Simulation summary

Experimentally, Cr2ZnO4 (Fd-3m) has a formation enthalpy of -1539 kJ/mol (third-law analysis of published high-temperature equilibria). With PBEsol, we obtain for zincochromite (Cr<sub>2</sub>ZnO<sub>4</sub>) a formation energy from the elements of -1.90 eV per atom.
Calculations on monoclinic Au<sub>5</sub>Mg (C2/m) with r2SCAN yield a formation energy from the elements of -0.26 eV per atom.
Calculations on monoclinic Cu<sub>3</sub>TlSeS (C2/m) with r2SCAN yield a formation energy from the elements of -0.27 eV per atom.
Calculations on ZnNiSiO4 (Cmcm) with r²SCAN+U yield a formation energy from the elements of -2.16 eV per atom.